{"compound": "orthorhombic AgBiSBr2", "space_group": "No. 63", "method": "r²SCAN", "lowest optical-branch frequency at the BZ center (negative for an imaginary mode) [cm^-1]": 12.05, "mean linear thermal expansivity at 300 K [ppm/°C]": 21.90, "mode-averaged Grüneisen parameter at T = 300 K": 1.596, "isobaric heat capacity at 300 K [J/(mol K)]": 124.35, "S at 298.15 K [J/(mol K)]": 230.55}
{"compound": "Ti2VCN2", "space_group": "I4/mmm", "method": "GGA-PBEsol", "lowest optical-branch frequency at the BZ center (negative for an imaginary mode) [cm^-1]": 227.2, "mean linear thermal expansivity at 300 K [ppm/°C]": 6.884, "mode-averaged Grüneisen parameter at T = 300 K": 1.887, "isobaric heat capacity at 300 K [J/(mol K)]": 110.04, "S at 298.15 K [J/(mol K)]": 90.96}
{"compound": "cubic TiRuIrIn", "space_group": "No. 216", "method": "r²SCAN", "lowest optical-branch frequency at the BZ center (negative for an imaginary mode) [cm^-1]": 180.0, "mean linear thermal expansivity at 300 K [ppm/°C]": 7.226, "mode-averaged Grüneisen parameter at T = 300 K": 1.940, "isobaric heat capacity at 300 K [J/(mol K)]": 94.80, "S at 298.15 K [J/(mol K)]": 124.92}
{"compound": "rhombohedral GaAlS3", "space_group": "No. 155", "method": "GGA-PBEsol", "lowest optical-branch frequency at the BZ center (negative for an imaginary mode) [cm^-1]": 99.88, "mean linear thermal expansivity at 300 K [ppm/°C]": 9.504, "mode-averaged Grüneisen parameter at T = 300 K": 1.347, "isobaric heat capacity at 300 K [J/(mol K)]": 111.50, "S at 298.15 K [J/(mol K)]": 125.40}
{"compound": "InAlPBi", "space_group": "P2221", "method": "PET-OMAD-S (machine-learned potential)", "lowest optical-branch frequency at the BZ center (negative for an imaginary mode) [cm^-1]": 29.33, "mean linear thermal expansivity at 300 K [ppm/°C]": 5.968, "mode-averaged Grüneisen parameter at T = 300 K": 0.671, "isobaric heat capacity at 300 K [J/(mol K)]": 92.44, "S at 298.15 K [J/(mol K)]": 147.12}
{"compound": "orthorhombic zirconium monogermanide (ZrGe)", "space_group": "No. 63", "method": "GGA-PBEsol", "lowest optical-branch frequency at the BZ center (negative for an imaginary mode) [cm^-1]": 102.2, "mean linear thermal expansivity at 300 K [ppm/°C]": 9.289, "mode-averaged Grüneisen parameter at T = 300 K": 1.761, "isobaric heat capacity at 300 K [J/(mol K)]": 47.86, "S at 298.15 K [J/(mol K)]": 62.02}
{"compound": "orthorhombic scandium(III) selenide (Sc2Se3)", "space_group": "No. 71", "method": "r²SCAN", "lowest optical-branch frequency at the BZ center (negative for an imaginary mode) [cm^-1]": 77.32, "mean linear thermal expansivity at 300 K [ppm/°C]": 11.44, "mode-averaged Grüneisen parameter at T = 300 K": 1.063, "isobaric heat capacity at 300 K [J/(mol K)]": 119.05, "S at 298.15 K [J/(mol K)]": 172.15}
{"compound": "orthorhombic GaAl2P2As", "space_group": "No. 44", "method": "PET-OMAD-S (machine-learned potential)", "lowest optical-branch frequency at the BZ center (negative for an imaginary mode) [cm^-1]": 87.32, "mean linear thermal expansivity at 300 K [ppm/°C]": 3.051, "mode-averaged Grüneisen parameter at T = 300 K": 0.411, "isobaric heat capacity at 300 K [J/(mol K)]": 129.84, "S at 298.15 K [J/(mol K)]": 155.46}
{"compound": "orthorhombic CSi11", "space_group": "No. 25", "method": "GGA-PBEsol", "lowest optical-branch frequency at the BZ center (negative for an imaginary mode) [cm^-1]": 105.0, "mean linear thermal expansivity at 300 K [ppm/°C]": 2.192, "mode-averaged Grüneisen parameter at T = 300 K": 0.375, "isobaric heat capacity at 300 K [J/(mol K)]": 232.7, "S at 298.15 K [J/(mol K)]": 225.2}
{"compound": "GaAl3PSb3", "space_group": "Pm", "method": "GGA-PBEsol", "lowest optical-branch frequency at the BZ center (negative for an imaginary mode) [cm^-1]": 53.10, "mean linear thermal expansivity at 300 K [ppm/°C]": 4.691, "mode-averaged Grüneisen parameter at T = 300 K": 0.592, "isobaric heat capacity at 300 K [J/(mol K)]": 181.44, "S at 298.15 K [J/(mol K)]": 252.08}
{"compound": "orthorhombic scandium oxyfluoride (ScOF)", "space_group": "No. 62", "method": "GGA-PBEsol", "lowest optical-branch frequency at the BZ center (negative for an imaginary mode) [cm^-1]": 124.8, "mean linear thermal expansivity at 300 K [ppm/°C]": 9.574, "mode-averaged Grüneisen parameter at T = 300 K": 1.377, "isobaric heat capacity at 300 K [J/(mol K)]": 59.52, "S at 298.15 K [J/(mol K)]": 51.87}
{"compound": "cubic osmium dioxide (OsO2)", "space_group": "No. 205", "method": "GGA-PBEsol", "lowest optical-branch frequency at the BZ center (negative for an imaginary mode) [cm^-1]": 171.5, "mean linear thermal expansivity at 300 K [ppm/°C]": 3.783, "mode-averaged Grüneisen parameter at T = 300 K": 1.291, "isobaric heat capacity at 300 K [J/(mol K)]": 53.46, "S at 298.15 K [J/(mol K)]": 45.36, "experimental value": "OsO2 (P42/mnm): heat capacity = 13.646 cal/(mol K) (298 K), standard entropy = 49.8 J/(mol K) (298.15 K); OsO2 (rutile, P42/mnm): linear thermal expansion coefficient = 2.1 10⁻⁶/K (in the basal plane, 298 K)"}
{"compound": "Mg3N2", "space_group": "P63/mmc", "method": "PET-OMAD-S (machine-learned potential)", "lowest optical-branch frequency at the BZ center (negative for an imaginary mode) [cm^-1]": 136.2, "mean linear thermal expansivity at 300 K [ppm/°C]": 7.778, "linear thermal expansion coefficient perpendicular to the c axis at 300 K [ppm/°C]": 8.393, "αc at 300 K [ppm/°C]": 6.548, "mode-averaged Grüneisen parameter at T = 300 K": 1.041, "isobaric heat capacity at 300 K [J/(mol K)]": 95.25, "experimental value": "Mg3N2 (Ia-3): linear thermal expansion coefficient = 11.4 10⁻⁶/K (film, 100 nm, 300 to 900 K, X-ray diffraction), heat capacity = 105 J/(mol K) (298 K)"}
{"compound": "YCoC2", "space_group": "Amm2", "method": "PET-OMAD-S (machine-learned potential)", "lowest optical-branch frequency at the BZ center (negative for an imaginary mode) [cm^-1]": 194.4, "mean linear thermal expansivity at 300 K [ppm/°C]": 4.206, "mode-averaged Grüneisen parameter at T = 300 K": 0.786, "isobaric heat capacity at 300 K [J/(mol K)]": 73.76, "S at 298.15 K [J/(mol K)]": 75.72}
{"compound": "cubic Sr2AuP", "space_group": "No. 225", "method": "r²SCAN", "lowest optical-branch frequency at the BZ center (negative for an imaginary mode) [cm^-1]": 75.26, "mean linear thermal expansivity at 300 K [ppm/°C]": 17.32, "mode-averaged Grüneisen parameter at T = 300 K": 1.690, "isobaric heat capacity at 300 K [J/(mol K)]": 99.68, "S at 298.15 K [J/(mol K)]": 178.76}
{"compound": "CdHgS2", "space_group": "I-42d", "method": "GGA-PBEsol", "lowest optical-branch frequency at the BZ center (negative for an imaginary mode) [cm^-1]": 30.71, "mean linear thermal expansivity at 300 K [ppm/°C]": 2.484, "mode-averaged Grüneisen parameter at T = 300 K": 0.294, "isobaric heat capacity at 300 K [J/(mol K)]": 93.28, "S at 298.15 K [J/(mol K)]": 160.64}
{"compound": "NiAs-type RhBi", "space_group": "P63/mmc", "method": "GGA-PBEsol", "lowest optical-branch frequency at the BZ center (negative for an imaginary mode) [cm^-1]": 102.6, "mean linear thermal expansivity at 300 K [ppm/°C]": 10.72, "linear thermal expansion coefficient perpendicular to the c axis at 300 K [ppm/°C]": 12.10, "αc at 300 K [ppm/°C]": 7.961, "mode-averaged Grüneisen parameter at T = 300 K": 2.136, "isobaric heat capacity at 300 K [J/(mol K)]": 50.40}
{"compound": "antiperovskite Mg3NBi", "method": "PET-OMAD-S (machine-learned potential)", "lowest optical-branch frequency at the BZ center (negative for an imaginary mode) [cm^-1]": 137.9, "mean linear thermal expansivity at 300 K [ppm/°C]": 14.49, "mode-averaged Grüneisen parameter at T = 300 K": 1.521, "isobaric heat capacity at 300 K [J/(mol K)]": 112.65, "S at 298.15 K [J/(mol K)]": 137.60}
{"compound": "hexagonal gallium arsenide (GaAs)", "space_group": "No. 194", "method": "GGA-PBEsol", "lowest optical-branch frequency at the BZ center (negative for an imaginary mode) [cm^-1]": 90.09, "mean linear thermal expansivity at 300 K [ppm/°C]": 19.90, "linear thermal expansion coefficient perpendicular to the c axis at 300 K [ppm/°C]": 15.97, "αc at 300 K [ppm/°C]": 27.75, "mode-averaged Grüneisen parameter at T = 300 K": 2.202, "isobaric heat capacity at 300 K [J/(mol K)]": 50.98, "experimental value": "GaAs (F-43m): linear thermal expansion coefficient = 5.8 10⁻⁶/K (300 K), linear thermal expansion coefficient = 5.73 10⁻⁶/K (300 K), Grüneisen parameter = 0.75 (high-temperature value, thermal expansion), heat capacity = 46.2 J/(mol K) (298.15 K, evaluated compilation); GaAs (cubic, F-43m): linear thermal expansion coefficient = 5.9 10⁻⁶/K"}
{"compound": "t-zirconia (ZrO2)", "method": "r²SCAN", "lowest optical-branch frequency at the BZ center (negative for an imaginary mode) [cm^-1]": 103.3, "mean linear thermal expansivity at 300 K [ppm/°C]": 10.14, "linear thermal expansion coefficient perpendicular to the c axis at 300 K [ppm/°C]": 8.626, "αc at 300 K [ppm/°C]": 13.18, "mode-averaged Grüneisen parameter at T = 300 K": 2.019, "isobaric heat capacity at 300 K [J/(mol K)]": 57.60, "experimental value": "linear thermal expansion coefficient = 10.4 10⁻⁶/K (tetragonal), linear thermal expansion coefficient = 10.5 10⁻⁶/K (tetragonal, ceramic, 303 to 873 K, Y2O3-stabilised (Y-TZP)), linear thermal expansion coefficient = 11.4 10⁻⁶/K (tetragonal, along c, yttria-stabilised), heat capacity = 51.6 J/(mol K) (tetragonal, ceramic, 298 K)"}
{"compound": "orthorhombic WV2Si6", "space_group": "No. 21", "method": "r²SCAN", "lowest optical-branch frequency at the BZ center (negative for an imaginary mode) [cm^-1]": 162.5, "mean linear thermal expansivity at 300 K [ppm/°C]": 7.135, "mode-averaged Grüneisen parameter at T = 300 K": 1.591, "isobaric heat capacity at 300 K [J/(mol K)]": 192.06, "S at 298.15 K [J/(mol K)]": 175.68}
{"compound": "GaAlPBi", "space_group": "Pmm2", "method": "PET-OMAD-S (machine-learned potential)", "lowest optical-branch frequency at the BZ center (negative for an imaginary mode) [cm^-1]": 58.14, "mean linear thermal expansivity at 300 K [ppm/°C]": 5.388, "mode-averaged Grüneisen parameter at T = 300 K": 0.614, "isobaric heat capacity at 300 K [J/(mol K)]": 91.52, "S at 298.15 K [J/(mol K)]": 137.60}
{"compound": "cubic HfPdCuIn", "space_group": "No. 216", "method": "r²SCAN", "lowest optical-branch frequency at the BZ center (negative for an imaginary mode) [cm^-1]": 110.2, "mean linear thermal expansivity at 300 K [ppm/°C]": 12.05, "mode-averaged Grüneisen parameter at T = 300 K": 2.266, "isobaric heat capacity at 300 K [J/(mol K)]": 100.24, "S at 298.15 K [J/(mol K)]": 165.48}
{"compound": "HfRuIrGa", "space_group": "F-43m", "method": "PET-OMAD-S (machine-learned potential)", "lowest optical-branch frequency at the BZ center (negative for an imaginary mode) [cm^-1]": 167.1, "mean linear thermal expansivity at 300 K [ppm/°C]": 7.387, "mode-averaged Grüneisen parameter at T = 300 K": 1.861, "isobaric heat capacity at 300 K [J/(mol K)]": 95.88, "S at 298.15 K [J/(mol K)]": 132.44}